{"compound": "cubic AuRa2Sb", "space_group": "Fm-3m", "method": "r2SCAN, of the electrons alone, at long wavelengths", "real part of the refractive index": 3.669, "n_max − n_min": 0.000}
{"compound": "Nb2AlC MAX phase", "space_group": "P63/mmc", "method": "DFT-PBEsol", "ab-plane electron-phonon resistivity at 300 K [μΩ·cm]": 11.96, "phonon-limited resistivity along the c axis at 300 K [μΩ·cm]": 56.46, "λe-ph": 0.358, "electron mean free path λ (300 K) [nm]": 8.921, "measured": "resistivity = 29 μΩ cm (300 K), resistivity = 29.4 μΩ cm (ceramic)"}
{"compound": "tetragonal AgTe2Y", "space_group": "P-42_1m", "method": "DFT-r2SCAN", "remark": "without LO-TO splitting", "highest phonon wavenumber at q = 0 (without LO–TO splitting) [cm-1]": 158}
{"compound": "tetragonal CaCsSb", "space_group": "P4/nmm", "method": "DFT-HSE06", "calculated band-gap energy [eV]": 2.24}
{"compound": "trigonal Al2C2HfTi3", "space_group": "P3m1", "method": "DFT-PBEsol", "ρ [g/cm³]": 5.799, "mean NN distance [Å]": 2.311, "lattice parameter a [Å]": 3.096, "cell parameter along the c axis [Å]": 13.80, "average distance from the Ti site to its 3 nearest neighbors [Å]": 2.105}
{"compound": "Mg3Sb2", "space_group": "P-3m1", "method": "DFT-PBEsol", "lowest zone-centre optic mode frequency (negative when imaginary) [cm-1]": 75.15, "κl,avg (300 K) [W/(m·K)]": 1.701, "κL (⊥ c, 300 K) [W/(m·K)]": 1.669, "c-axis κ_lat at 300 K [W/(m·K)]": 1.765, "Tr(κL)/3 at 300 K with zero isotopic mass variance [W/(m·K)]": 1.709, "measured": "thermal conductivity = 2.08 W/(m K) (295 K), thermal conductivity = 1.55 W/(m K) (single crystal, in the basal plane, steady state below 300 K), thermal conductivity = 1.4 W/(m K) (300 K, lattice part, p-type, approximate)"}
{"compound": "delafossite CuFeO2", "space_group": "R-3m", "method": "r2SCAN+U", "average volume per atom [Å³/atom]": 11.4, "measured": "volume = 11.41 Å³/atom (diffraction)"}
{"compound": "cubic BAs", "space_group": "F-43m", "system": "+1% biaxial strain in the (001) plane", "method": "DFT-PBE", "average volume per atom [Å³/atom]": 14.1, "measured": "unstrained BAs (F-43m): volume = 13.63 Å³/atom (diffraction)"}